1. monoclinic ordered GeTe0.8Se0.2 (C2/m), holes: r2SCAN + spin-orbit coupling (remark: The undoped crystal's own electrons and holes change the coefficient by 10 μV/K or more up to 10¹⁸ per cm³ at 300 K, up to 10¹⁹ at 600 K and up to 10²⁰ at 900 K, and the second set's often at heavier doping and lower temperature too. Those values hang on the gap, and on giving electrons and holes the same relaxation time. r2SCAN usually makes a gap too narrow. HSE06 gives these bands a gap of 0.28 eV) Seebeck coefficient S at T = 600 K and doping concentration 1e+18 cm⁻³ 89 μV/K, Seebeck coefficient S at T = 600 K and doping concentration 1e+19 cm⁻³ 158 μV/K, Seebeck coefficient S at T = 600 K and doping concentration 1e+20 cm⁻³ 138 μV/K, Seebeck coefficient S at T = 600 K and doping concentration 1e+21 cm⁻³ 65 μV/K
2. Ag3Sc3TiS8 (R-3m): r2SCAN meta-GGA r²SCAN bandgap excluding SOC 0.92 eV
3. hexagonal Ba3AcIr2O9 (barium actinium iridium oxide) (P63/mmc): r2SCAN meta-GGA plasma energy ħω_p 0.76 eV, rms electron group velocity at E_F 1.09 ×10⁵ m/s, product of resistivity and mean free path 98.5 ×10⁻¹⁶ Ω m², lowest plasma frequency ω_p 0.74 eV, largest principal plasma frequency 0.79 eV, ρ × λ (best axis) 90.8 ×10⁻¹⁶ Ω m²
4. triclinic CaRuO4 (calcium ruthenium oxide) (P-1): r2SCAN meta-GGA Curie–Weiss θ -81 K
5. tetragonal intermetallic FePt2Zn (P4/mmm): r2SCAN meta-GGA DOS(E_F) (with SOC) 0.40 per eV per atom, cohesive energy per atom with spin-orbit coupling (SOC) 4.55 eV atom⁻¹
6. Sr3Al2As4 (C2/c): r2SCAN and r2SCAN+rVV10 highest infrared-active longitudinal optical mode frequency 351 cm-1
7. cubic Ca3GeO5 (P-43m): HSE06 hybrid DFT effective mass of electrons 0.42 m0
8. rhombohedral ordered GaAs0.8Sb0.2 (R-3m): DFT (PBEsol) E_f 0.0 eV atom⁻¹
9. monoclinic AgBiO(SeO4) (C2/c): r2SCAN shifted to the HSE06 gap + spin-orbit coupling calculated offset of the absorption onset above the band gap 0.15 eV, lowest photon energy with direct absorption coefficient α_dir ≥ 10 μm⁻¹ 2.05 eV, ideal solar cell efficiency η (thickness L = 0.5 μm, direct absorption) 26.0 %
10. monoclinic La2ZnPdO6 (lanthanum zinc palladium oxide) (P21/c), n-type conduction: HSE06 + spin-orbit coupling Seebeck coefficient S at T = 600 K and doping concentration 1e+18 cm⁻³ -692 μV/K, Seebeck coefficient S at T = 600 K and doping concentration 1e+19 cm⁻³ -494 μV/K, Seebeck coefficient S at T = 600 K and doping concentration 1e+20 cm⁻³ -298 μV/K, Seebeck coefficient S at T = 600 K and doping concentration 1e+21 cm⁻³ -122 μV/K
11. monoclinic intermetallic Cu3Au2Zn2 (C2/m): r2SCAN meta-GGA per-atom electron population of the occupied Cu(3d) states 9.8, Cu 3d-band center vs. E_F (occupied states) -2.89 eV, per-atom electron population of the occupied Au(5d) states 9.8, Au 5d-band center vs. E_F (occupied states) -5.01 eV, per-atom electron population of the occupied Zn(3d) states 10, Zn 3d-band center vs. E_F (occupied states) -7.85 eV
12. tetragonal Cu2GaAlSe4 (copper gallium aluminum selenide) (I-4): r2SCAN's bands fitted to HSE06's (with spin-orbit coupling) SOC-included HSE06 gap of the input bands 1.73 eV
13. rhombohedral BaNi3(CO3)4 (R32): r2SCAN+U mean Bader atomic volume of barium 21.2 Å^3, mean Bader atomic volume of nickel 9.2 Å^3, mean Bader atomic volume of carbon 3.0 Å^3, mean Bader atomic volume of oxygen 12.8 Å^3
14. K2Sn(NH2)6 (R-3), interstitial H, in equilibrium with the phases into which the crystal would decompose: r2SCAN with HSE06 band edges formation energy at the VBM for charge state -1 4.62 eV
15. triclinic PtAuCl4 (platinum gold chloride) (P-1): r2SCAN+rVV10 shifted to the HSE06 gap n at 589 nm along the indicatrix axis 12° from the crystallographic c axis 1.14, refractive index at 589 nm nearly normal to the bc plane 1.91, n(589 nm) at 7° from the b axis 2.29
16. glassy germanium-arsenic-tellurium-selenium (18 at.% Ge, 39 at.% As, 28 at.% Te and 15 at.% Se): r2SCAN meta-GGA (remark: a learned potential made the glass) static dielectric constant 15.896
17. hexagonal TiCoB (titanium cobalt boride) (P-62m): r2SCAN meta-GGA single-crystal elastic constant C11 489 GPa, single-crystal elastic constant C12 121 GPa, single-crystal elastic constant C13 153 GPa, single-crystal elastic constant C33 432 GPa, single-crystal elastic constant C44 196 GPa
18. tetragonal intermetallic Nb2Co2Cu (P4/mbm): HSE06 hybrid DFT calculated bandgap 0.0 eV
19. tetragonal intermetallic Mg10AuBi4 (I4/m): r2SCAN+rVV10 position of the reflectivity dip 430 nm, dip reflectivity R_dip 41 %
20. orthorhombic intermetallic LaIr (Cmcm), (010) surface plane: r2SCAN+rVV10 work function 2.8 eV
21. hexagonal La3UO6Cl3 (P63/m), calculated at 600 K: r2SCAN meta-GGA median group velocity of heat-carrying phonons along the direction of lowest thermal conductivity 1.5 km s⁻¹, median heat-carrier lifetime in the least thermally conductive direction 3.6 ps
22. tetragonal Ti2Ir2BiSb (titanium iridium bismuth antimonide) (P-4m2), in the unit cell of Hf2Ir2BiSb: DFT (PBEsol) calculated bandgap 0.7 eV
23. amorphous Zn50Si20W20Ge10 oxide: r2SCAN with HSE06's shift (remark: a learned potential made the glass) calculated Tauc band gap 4.31 eV, n (λ = 633 nm) 1.816
24. rhombohedral Sc2SbTe (R-3m), in the unit cell of Sc2SbSe: r2SCAN meta-GGA lowest optical phonon frequency at Γ (imaginary shown as negative) 140.9 cm-1, ab-plane electron-phonon resistivity at 300 K 17.31 μΩ·cm, c-axis resistivity due to electron-phonon scattering at 300 K 18.39 μΩ·cm, electron-phonon coupling constant λ 0.263, conduction-electron mean free path at 300 K 8.865 nm
25. rhombohedral ordered Mg0.25Hg0.75Te (R3m): r2SCAN meta-GGA unit-cell parameter a 4.638 Å, unit cell dimension c 45.17 Å
26. BaAgAl (C2/m): r2SCAN meta-GGA V_zz at the Al nucleus 1.87 ×10²¹ V/m², electric field gradient asymmetry η at the aluminum nucleus 0.23, magnitude of C_Q(Al) 6.63 MHz, highest nuclear quadrupole resonance frequency of aluminum 1.97 MHz
27. CrSnSbO6 (P42nm), at 600 K: r2SCAN+U frequency at 50% cumulative lattice thermal conductivity for 100 nm grains 114 cm-1, frequency at 90% cumulative lattice thermal conductivity for 100 nm grains 268 cm-1
28. orthorhombic CsHoCdTe3 (cesium holmium cadmium telluride) (Cmcm): r2SCAN+rVV10 and r2SCAN Frohlich constant for electrons 1.78, electron polaron stabilization energy 29 meV, polaron effective mass m*_p (electron) 0.74 m0, α_h 1.67, polaronic binding energy of a hole 27 meV, effective mass of the hole polaron 0.61 m0
29. U2TlSe6 (Immm), +2.4% biaxial strain in the (001) plane: DFT (PBEsol) first-shell U bond distance (max.) 2.953 Å, perpendicular strain ε_⊥ along the (001) normal -2.264 %
30. triclinic ordered In0.1Al0.9Sb (P1), aluminum-site tin (Sn_Al) (site 9 of 9), 1 out of 18: r2SCAN+D3(BJ)-ATM calculated widest band gap in the vicinity of the Fermi level 0.590 eV, calculated E_LUMO − E_HOMO 0.000 eV
31. tetragonal Sm2IrO6 (samarium iridium oxide) (I41/a): r2SCAN meta-GGA bulk modulus B 128 GPa
32. half-Heusler TaIrGe: HSE06 hybrid DFT calculated direct band gap 2.48 eV, calculated E_gap with SO coupling 1.58 eV [experiment: band gap = 1.64 eV (cubic half-Heusler (LiAlSi-type), ceramic, 300 K, UV-vis diffuse reflectance)]